When hexagonal InSc₃ is calculated with BEEF-vdW, the spin moment per Sc atom is 0.40 Bohr magnetons. In the lab, it shows an ordered moment of 0.066 μB (for Sc, magnetisation).